DFT results

crystal, symmetry, theory, V/N [Å^3/atom], experimental value
orthorhombic ZnSb, Pbca, DFT-r2SCAN, 24.4, volume 24.41 Å³/atom (diffraction)
InMoN2, P42/mmc, DFT-r2SCAN, 16.2, -